Simulation summary

Crystal; Space group; experiment; Method; Volume [A^3/atom]
RbAu; P212121; RbAu (Pm-3m): volume 34.64 Å³/atom (diffraction); r²SCAN; 34